Simulation summary

We ran r2SCAN meta-GGA on Sc5W2C7 (Cmmm) and found that its unscreened Drude ħω_p is 2.59 eV, its smallest eigenvalue of the unscreened plasma frequency tensor is 1.35 eV, its lowest plasmon excitation energy is 14.37 eV, its solar absorptivity of the opaque material is 55 %, its T_vis of a 10 nm film is 30 % and its width of the hyperbolic frequency range is 0.13 eV.

We ran r2SCAN+rVV10 on ZrOS(110) [P2_13] on top of CuInSe2(110) [I-42d] and found that its work of separation is 1.10 J m-2, its closest atomic contact across the interface is 2.26 Å and its interface dipole (ID) is -0.216 eV.

We ran r2SCAN+rVV10 on Ge2AsS2 (C2/m) and found that its volume-normalised absorption cross-section of a small spherical particle in water over 400–700 nm is 7.3 μm²/μm³ and its volume-normalised absorption cross-section of a small spherical particle in water over 700–1350 nm is 4.0 μm²/μm³.

When TbGa3 (P6_3/mmc) is calculated with linear response in r2SCAN, the electron-phonon coupling strength is 0.35.

We ran r2SCAN shifted to the HSE06 gap on CsKSnO3 (Cmcm) and found that its RI at 589 nm (along a) is 1.76, its n (E ∥ b, λ = 589 nm) is 1.77 and its RI at 589 nm (along c) is 1.81.

We ran HSE06 hybrid DFT on BiS2 (C2/m) and found that its theoretical min. direct gap is 2.10 eV, its theoretical Eg^SOC is 1.47 eV and its theoretical direct gap Eg,dir with spin-orbit coupling included is 1.62 eV. Experiment gives BiS2 (monoclinic high-pressure phase, C2/m) a band gap of 1.1 eV (powder, UV-Vis-NIR spectroscopy).

We ran r2SCAN+U+rVV10 on CsPbVBr6 (C2) and found that its Weiss temperature is 7.4 K.

We ran r2SCAN meta-GGA on a (101)-oriented surface of LiIrSn4 (I4/mcm) (outermost layer Sn, subsurface Ir) and found that its electron work function is 4.51 eV.

When PtSnSe (P2_13) is calculated with r2SCAN meta-GGA, the Vzz at the Sn nucleus is 22.5 ×10²¹ V/m², the EFG asymmetry parameter η at the Sn site is 0.00, the Vzz at the Se nucleus is -5.50 ×10²¹ V/m² and the EFG asymmetry parameter η at the Se site is 0.00.

We ran r2SCAN meta-GGA on Ag3BiF7 (Cm) and found that its CBM effective mass is 17.00 mₑ.

When the β-Al0.75In0.5Ga0.75O3/β-Al0.5Ga1.5O3 interface on a (010) β-Ga2O3 substrate is calculated with a dielectric-dependent hybrid + SOC (remark: this method failed a lab check: barrier for holes), the valence band offset Ev(β-Al0.75In0.5Ga0.75O3) − Ev(β-Al0.5Ga1.5O3) is -0.025 eV.

We ran r2SCAN meta-GGA on Y6C3Se2 (C2/m) and found that its Vzz at the Se nucleus is 0.26 ×10²¹ V/m² and its EFG asymmetry parameter η at the Se site is 0.37.

We ran HSE06 hybrid DFT on AuCrS2 (P2/c) (remark: not the ground state) and found that its theoretical band-gap energy is 1.38 eV.

When In2Ga2N3As (P3m1) is calculated with HSE06 hybrid DFT, the frequency of the lowest Γ-point optical mode (negative values denote imaginary frequencies) is 51.00 cm-1.

When Ac2SeO6 (Fm-3m) is calculated with r2SCAN meta-GGA, the atomic volume is 13.4 Å³ per atom.

When HfS3 (Cmcm) is calculated with r2SCAN+rVV10, the electron effective mass along [001] is 0.29 mₑ, the effective electron mass in the a direction is 1.1 mₑ and the electron mass parallel to the b-axis is 5.1 mₑ.

We ran r2SCAN meta-GGA on a (100)-oriented surface of Pb2O3 (P2_1/c) and found that its surface EA (semi-local DFT) is 4.13 eV and its surface ionisation energy I at the semilocal level is 5.61 eV.

We ran r2SCAN meta-GGA on CdZnTe2 (I-42d) and found that its bulk modulus is 45 GPa.

When K2Ca3Br8 (C2/m) is calculated with HSE06 hybrid DFT, the theoretical min. direct gap is 5.95 eV and the theoretical Eg^SOC is 5.79 eV.

When Hf2TiPd3 (Cmmm) is calculated with r2SCAN meta-GGA, the ρλ figure of merit along the worst transport axis is 13.3 ×10⁻¹⁶ Ω m².

We ran r2SCAN meta-GGA on Y3CrB7 (Cmcm) and found that its ⟨V_Bader⟩(Y) is 13.7 Å3, its ⟨V_Bader⟩(Cr) is 9.8 Å3 and its ⟨V_Bader⟩(B) is 11.0 Å3.

When Ba2MgGa (Cmcm) is calculated with r2SCAN meta-GGA, the Vzz at the Ba nucleus is 4.91 ×10²¹ V/m², the magnitude of e²qQ/h at the Ba site is 28.0 MHz and the max. NQR freq. (Ba) is 14.1 MHz.

We ran r2SCAN meta-GGA on BeCl2 (I41/acd) and found that its dE_g/dP is -246 meV/GPa, its theoretical derivative of the band gap with respect to ln V is 2.25 eV, its theoretical aV (lowest direct gap) is 2.25 eV and its bulk modulus under hydrostatic loading is 9.2 GPa.

When Hf2Pd on β-Ga2O3(001) is calculated with r2SCAN with HSE06 band edges (remark: this method failed its lab check), the Schottky barrier to the conduction band is 0.08 eV and the Schottky barrier to the valence band is 4.11 eV.

We ran r2SCAN shifted to the HSE06 gap on RaGa2SiS6 (P1) and found that its index of refraction at 37° to the a-axis for a wavelength of 589 nm is 2.33, its principal refractive index at 589 nm (39° from b) is 2.33 and its principal refractive index at 589 nm (51° from b) is 2.37.

When Sc replacing La (Sc_{La}) in amorphous La2O3 is calculated with HSE06 hybrid DFT (remark: this method failed its lab check; a learned potential made the glass; the carrier often lies away from the defect), the standard deviation of the (0/-1) trap level above EV among sites is 0.19 eV.

When Ni13Ga9 (C2/m) is calculated with r2SCAN meta-GGA, the imaginary part of the interband dielectric function at 3 eV is 8.1 and the imaginary part of the interband dielectric function at 5 eV is 11.

When a (211)-oriented surface of Hf7Sn8GeO32 (Fmmm) is calculated with r2SCAN meta-GGA, the E_surf is 1.63 J m-2.

When Cs2CoCl4 (Pnma) is calculated with r2SCAN+U+rVV10, the magnetic moment per atom is 0.00 Bohr magnetons per atom.

We ran GW (G₀W₀@PBE) on α-Li3N (+2.4% biaxial strain in the (0001) plane) and found that its theoretical lowest direct band-gap energy E_dir is 1.920 eV.

When Mo3W2Ru (P4/mmm) (on the lattice of Ta3W2Ru) is calculated with optB88-vdW, the theoretical band-gap energy is 0.00 eV.

We ran r2SCAN meta-GGA on RhZnGa4 (I4/mcm) and found that its average Bader charge of Rh is -1.03 e, its average Bader charge of Zn is 0.23 e and its average Bader charge of Ga is 0.20 e.